Crystal; Space group; Case; experiment; Theory; Remark; Theoretical bandgap energy [eV]
monoclinic BaYAlSe4; No. 11; -; -; DFT-HSE06; -; 2.2
tetragonal Tl2CdSnSe4; No. 121; after r2SCAN+rVV10 structural relaxation; band gap = 1.39 eV (optical); DFT-HSE06; -; 1.1
orthorhombic Sn2PbSiO8; No. 65; -; -; WC; doubtful: the gap is so narrow that the bands may be crossed or inverted; 0.1
monoclinic HfW2O8; No. 13; -; -; DFT-HSE06; -; 4.9
monoclinic RbSbO2; No. 15; (001) surface, 9.3 Å slab; -; HSE12s+SOC; -; 3.3
cubic CaNbO3; No. 221; at the lattice parameters of CaVO3; -; SCAN+rVV10; -; 0.0
KNp2S4; P2/m; -; -; DFT-HSE06; -; 0.7
Tm2Re3Si5; P4/mnc; -; -; DFT-r2SCAN; 4f levels left out; 0.0
rhombohedral Pb2Hg2SSe3; No. 160; -; -; WC; doubtful: the gap is so narrow that the bands may be crossed or inverted; 0.1
trigonal Sr3Mn2FeO9; No. 164; -; -; DFT-HSE06; -; 0.0
tetragonal Y2N; No. 141; -; -; r²SCAN+rVV10; -; 0.0
tetragonal LaSc2Pt2; No. 139; -; -; DFT-r2SCAN; -; 0.0
hexagonal Y2Pt3Zn; No. 194; -; -; DFT-r2SCAN; -; 0.0
orthorhombic W2Ta; No. 65; -; -; OFR2; -; 0.0
tetragonal LiCdPTe4; No. 82; uniaxial strain ε = -2.4% along [110]; -; DFT-HSE06; -; 1.4
tetragonal Sc4In2O; No. 139; (001) surface, 15.1 Å slab; -; vdW-DF; -; 0.0
triclinic Te2O3F2; No. 2; (001) in-plane biaxial strain of +1%; -; RS-DDH; -; 5.5
LaSc3; Cmmm; -; -; DFT-r2SCAN; -; 0.0
orthorhombic La2Au5Al8Si2; No. 65; -; -; DFT-r2SCAN; -; 0.0
ZnHg3P8; C2/m; +1.5% biaxial strain in the (100) plane, other dimensions held; -; r²SCAN+D3(BJ); -; 0.0
tetragonal RbVCl2F; No. 123; -; -; DFT-HSE06; -; 3.8
cubic ScMgCoPt; No. 216; -; -; DFT-r2SCAN; -; 0.0
orthorhombic Ca2PdNiZn; No. 44; (001) in-plane biaxial strain of +3%; -; DFT-r2SCAN; -; 0.0
Sr0.3Ba2.7V2O8; No. 166; disordered solid solution; -; DFT-HSE06; -; 5.4
Ta4Ir; I4/m; -; -; DFT-PBEsol; -; 0.0
monoclinic FeNb2VSe10; No. 6; -; -; DFT-HSE06; -; 0.0
CuCoO2 delafossite; -; -; -; DFT-HSE06; -; 2.4
monoclinic SiSe2O6; No. 14; -; -; DFT-HSE06; -; 6.2
YZnPO; R-3m; -; -; GW (G0W0@r²SCAN); -; 2.2
La4RuSe3; P2/c; -; -; DFT-HSE06; -; 0.0
triclinic C16H20MnN6O8; No. 2; -; -; DFT-HSE06; -; 2.8
Pd7As2Se2; C2/m; -; -; DFT-r2SCAN; -; 0.0